With DFT-HSE06, we obtain for Fr2ThI4Br2 (space group I4/mmm) a calculated band gap of 3.9 eV.
Calculations on 2H-WSSe (-1% (0001) biaxial strain) with HSE06@PBE yield a calculated band gap of 1.2 eV. Experimentally, WSSe (P3m1) has an optical gap of 1.84 eV (film, 1 layer, photoluminescence band centre).
Calculations on BaPbF6 (space group C2/m) with DFT-r2SCAN yield a calculated band gap of 3.5 eV.
Calculations on CuAu-ordered GaP0.5As0.5 (space group P-4m2) with GW (G₀W₀@PBE) yield a calculated band gap of 1.7 eV. Experiment gives GaP0.5As0.5 (alloy, F-43m) a band gap of 2.0 eV (300 K).
Calculations on B1 sodium iodide with DFT-PBEsol yield a calculated band gap of 3.6 eV. As measured, it has a band gap of 5.9 eV (at an uncertain temperature).
Calculations on B1 rubidium fluoride with HSE06@PBE yield a calculated band gap of 7.8 eV. In the lab, it shows a band gap of 10.5 eV (rocksalt, 80 K, direct, Γ15(3/2)-Γ1 interband threshold, optical absorption).
With DFT-PBEsol, we obtain for In2AlN3 (space group P3m1) (on the lattice of Ga2AlN3) a calculated band gap of 0.8 eV.
Calculations on Au3 K3 P2 (space group R-3m) with DFT-PBEsol yield a calculated band gap of 1.1 eV.
Calculations on NaTaP2 (space group R-3m) with DFT-r2SCAN yield a calculated band gap of 0.0 eV.
With DFT-HSE06, we obtain for F4 Mn1 Na1 (space group P2_1/c) a calculated band gap of 3.9 eV.
With DFT-HSE06, we obtain for RhVO4 (rhodium vanadate) (space group Cmcm) a calculated band gap of 2.1 eV.
With DFT-r2SCAN, we obtain for Li2MnO3 (space group Immm) a calculated band gap of 1.3 eV. When Li2MnO3 (C2/m) is measured, the band gap is 2.17 eV (powder, diffuse reflectance).
With DFT-HSE06, we obtain for TaBO4 (tantalum borate) (space group I4_1/a) a calculated band gap of 4.7 eV.
Calculations on rock-salt KCl (space group Fm-3m) with B3PW91 yield a calculated band gap of 6.9 eV. Experimentally, KCl (Fm-3m) has a band gap of 8.4 eV (direct).
With DFT-PBEsol, we obtain for ScInN2 (space group P-4m2) (+1% biaxial strain in the (001) plane) a calculated band gap of 1.3 eV.
Calculations on CsAu (cesium auride) (space group Cmcm) with HSEsol yield a calculated band gap of 0.1 eV. When CsAu (CsCl type, Pm-3m) is measured, the optical gap is 2.6 eV (298 K).
With DFT-r2SCAN, we obtain for Ba1 S2 Sn4 Te3 (space group R-3m) a calculated band gap of 0.6 eV.
With DFT-HSE06, we obtain for Cu1 Hf1 K1 Se3 (space group Cmcm) a calculated band gap of 1.1 eV. In the lab, Cu1 Hf1 K1 Se3 (P21/m) shows a band gap of 1.3 eV (powder, diffuse reflectance).
Calculations on Bi1 Cr1 Mn1 Te4 (space group R3m) with DFT-HSE06 yield a calculated band gap of 0.0 eV.
With HSE06@PBE, we obtain for ordered In0.5Al0.5P0.5As0.5 (space group P3m1) (+1.2% (0001) biaxial strain) a calculated band gap of 1.9 eV.
Calculations on TcCl3 (technetium trichloride) (space group R-3c) with DFT-r2SCAN yield a calculated band gap of 0.0 eV.
Calculations on KSbO3 (potassium metaantimonate) (space group I4_132) with DFT-HSE06 yield a calculated band gap of 4.5 eV.
With DFT-PBE, we obtain for B1 Be1 Ni1 Tm1 (space group P2_12_12_1) (remark: 4f levels left out) a calculated band gap of 0.0 eV.
Calculations on F8 Fe2 Ni1 (space group C2/m) with r2SCAN+U yield a calculated band gap of 2.6 eV.